With optB86b-vdW, we obtain for K4PtTe4 (Pmmm) a density of 4.62 g/cm³, an energy above competing phases of 83 meV/atom and a states at Fermi level of 0.23 per eV per atom.
Calculations on RbB₂F₇ (P1, no. 1) with r2SCAN+rVV10 yield a lowest optical vibration at Γ of 37 cm⁻¹ and a highest vibration at Γ, with the longitudinal shift of 1333 cm⁻¹.
With LDA, we obtain for MgRuO3 (R3c) a net moment of 0.00 μB/atom.
With HSE06, we obtain for KNaS2O3 (P-3m1) a calculated least direct gap of 4.69 eV and a density of 2.11 g/cm³.
With a learned potential, harmonic, on a structure that the potential relaxed and DFT didn't, we obtain for Ca2SiO4 (Pna21) a lowest optical phonon at Γ (negative if imaginary) by a learned potential of 81 cm⁻¹, a highest phonon at Γ without the LO shift by a learned potential of 1045 cm⁻¹, a lowest phonon among the waves that double the cell (negative if imaginary) by a learned potential of 47 cm⁻¹, a top of the phonon spectrum by a learned potential of 1074 cm⁻¹, a mean phonon frequency by a learned potential of 414 cm⁻¹ and a ratio of the lowest phonon gap's upper edge to its lower (1 if there is no gap) by a learned potential of 1.1.
With r²SCAN, we obtain for Sc2AlGe2 (P4/mbm) a shear modulus of 65 GPa and a Young's modulus of 159 GPa.
Calculations on half-Heusler TiNiSn (F-43m) with GGA-PBEsol yield a hole mass (harmonic mean over directions) of 0.915 m_e.
Calculations on VTl₃O₄ (Imm2, no. 44) with r²SCAN yield a density of 7.68 g/cm³ and a cohesive energy of 4.46 eV/atom.
Calculations on the (1 1 0) face of CuSe₂ (Pa3̄, no. 205) (8.7 Å film) with GGA-PBE yield a density of states within about 0.2 eV of the Fermi level of 0.520 states/eV per atom.
With VASP (PBEsol with hybrid band edges), we obtain for a solid solution of 40 mol% ZnSe in ZnTe, N-doped at a level of 10^19.5 cm⁻³, grown under hydrogen (10^0 bar, 500 °C, anion share 0) and thermally annealed at 450 °C a log10 of the holes per cm³ of 18.19, a log10 of the solubility per cm³ of 18.47 and a supersaturation of 0.159 eV.
Calculations on ordered Cd₀.₅Hg₀.₅Te (P3m1, no. 156) with r²SCAN yield a hole mass (harmonic mean over directions) of 0.096 m_e.
With r2SCAN+rVV10, we obtain for Mn₂SrSb₂ (P3̄m1, no. 164) a density-of-states mass of the electrons of 2.13 mₑ, an electron mass in the lightest direction of 0.66 mₑ, an electron mass in the heaviest direction of 1.22 mₑ, an electrons' distance to the next band at their edge of 0.93 eV, a density-of-states mass of the holes of 0.83 mₑ and a hole mass in the lightest direction of 0.31 mₑ.
Calculations on an isolated sheet of BN (P6̄m2, no. 187) (4 layers) with PET-OMat-S (machine-learned potential) (remark: doubtful: it includes the strain energy of another functional's geometry) yield a cleavage energy of -0.08 J/m2.
With WC, we obtain for Li₂O (Fm3̄m, no. 225) (+2.25% shear strain between [001] and [110]) a calculated band gap of 4.88 eV. Experimentally, unstrained Li2O (Fm-3m) has a band gap of 8.0 eV (single crystal).
Calculations on BeCoNaH₆ (P3m1, no. 156) with r²SCAN yield a static permittivity of 5.8.
Calculations on Pt7Sb (Fm-3m) with r²SCAN yield a bulk modulus of 239 GPa.
Calculations on PtNaP (P6̄m2, no. 187) with GGA-PBEsol yield a volume of 19.9 Å³/atom.
With r2SCAN+rVV10, we obtain for KH₂F₆B (C2/c, no. 15) a density of 2.20 g/cm³ and a cohesive energy of 4.34 eV/atom.
With r²SCAN, we obtain for Ruddlesden-Popper CoLa₂O₄ (I4/mmm, no. 139) a largest atomic moment of 2.35 μB, a magnetisation of 0.00 T and a lead of parallel spins over the best other order of -80 meV per magnetic atom. In the lab, CoLa2O4 (Cmce) shows an ordered moment of 2.9 μB (for Co).
Calculations on GaSrSiH (P3m1, no. 156) with GGA-PBE yield a volume of 19.1 Å³/atom. Measurements on GaSrSiH (P3m1) find a volume of 19.00 Å³/atom (diffraction).
Calculations on ScMg₄O₄N (I4/mmm, no. 139) (start: HSE06) with GW (G0W0 from HSE06) yield a calculated band gap of 2.99 eV.
Calculations on BeScSi (P6₃/mmc, no. 194) with GGA-PBE yield a density of 3.02 g/cm³, an energy above competing phases of -29 meV/atom, a cohesive energy of 4.74 eV/atom and a states at Fermi level of 0.48 per eV per atom.
With GGA-PBE, we obtain for Co₂FeB (Cmcm, no. 63) a largest atomic moment of 2.35 μB, a magnetisation of 1.43 T, a size of the spin polarisation at Fermi level of 55 % and a lead of parallel spins over the best other order of 49 meV per magnetic atom.
Calculations on cubic Mg₂Si (-3% uniaxial strain along [001]) with PET-OMat-S (machine-learned potential) yield a volume of 21.1 Å³/atom. Measurements on unstrained Mg2Si (Fm-3m) find a volume of 21.22 Å³/atom (diffraction).